Computed values

HSE gives GeMoO2 (P2/c) a largest magnitude of the magnetisation integrated over one Mo-centred atomic sphere of 1.57 Bohr magnetons.
HSE gives AuPd₂Ni₃Se₈ (R3m, no. 160) a largest magnitude of the magnetisation integrated over one Ni-centred atomic sphere of 1.03 Bohr magnetons, a largest magnitude of the magnetisation integrated over one Pd-centred atomic sphere of 0.34 Bohr magnetons and a largest magnitude of the magnetisation integrated over one Se-centred atomic sphere of 0.14 Bohr magnetons.
HSE predicts that MnSrLi₂Cl₈ (P1̄, no. 2) has a largest magnitude of the magnetisation integrated over one Mn-centred atomic sphere of 3.17 Bohr magnetons.
HSE gives spinel Cu₂GeO₄ (I4₁/amd, no. 141) a largest magnitude of the magnetisation integrated over one Cu-centred atomic sphere of 0.75 Bohr magnetons and a largest magnitude of the magnetisation integrated over one O-centred atomic sphere of 0.10 Bohr magnetons. As measured, Cu2GeO4 (I41/amd) has an ordered moment of 0.89 μB (for Cu, 2 K, neutron powder diffraction).
HSE predicts that CrCa₂F₈ (P1̄, no. 2) has a largest magnitude of the magnetisation integrated over one Cr-centred atomic sphere of 1.62 Bohr magnetons.